Task: estimate the PBE result for HfBe (Pm-3m).
Answer: volume per atom 15.2 A^3/atom

Task: estimate the r2SCAN result for AgVO3 (R-3).
Answer: volume per atom 11.9 A^3/atom
In experiments on AgVO3 (C2/c), the volume is 14.08 Å³/atom (diffraction).

Task: estimate the r2SCAN result for ordered MoAs1.5P0.5 (Cm).
Answer: volume per atom 16.3 A^3/atom

Task: estimate the PET-OMAD-S (machine-learned potential) result for ordered Sc0.6Al0.4N (I4/mmm).
Answer: volume per atom 10.2 A^3/atom

Task: estimate the PBE result for Au1 Bi1 Ca1 Cs2 (P4/nmm).
Answer: volume per atom 50.1 A^3/atom

Task: estimate the PBEsol result for Cd1 Te1 (at 2 gigapascals).
Answer: volume per atom 32.4 A^3/atom
Experimentally, Cd1 Te1 (F-43m) at ambient pressure has a volume of 34.01 Å³/atom (diffraction).

Q: What does HSE06 give for F2 Hf1 O1 (P4/mmm)?
A: The volume per atom is 17.1 A^3/atom.

Q: What does r2SCAN+rVV10 give for Ni1 Ru1 Ta1 Te2 (P-1)?
A: The volume per atom is 20.3 A^3/atom.

Q: What does r2SCAN+U give for CrVF4 (C2/m)?
A: The volume per atom is 12.7 A^3/atom.

Task: estimate the r2SCAN result for Ag1 La1 (Pm-3m).
Answer: volume per atom 27.8 A^3/atom
In experiments on Ag1 La1 (Pm-3m), the volume is 26.58 Å³/atom (diffraction).

Q: What does r2SCAN give for PdPt4PbGe (P4/mmm)?
A: The volume per atom is 16.8 A^3/atom.

Task: estimate the PBEsol result for ordered AlAs0.375P0.125Sb0.5 (I-4m2).
Answer: volume per atom 25.6 A^3/atom

Task: estimate the BLYP result for L12 Ag3Au.
Answer: volume per atom 19.3 A^3/atom

Q: What does r2SCAN give for Re1 S2 Ta1 Te2 (Imm2) ((010) plane strained biaxially by -1.5%)?
A: The volume per atom is 22.8 A^3/atom.

Task: estimate the r2SCAN result for K1 Se1 Te1 (I-42d).
Answer: volume per atom 36.5 A^3/atom

Task: estimate the PBEsol result for Th2RuPdPb (Pmc21).
Answer: volume per atom 23.0 A^3/atom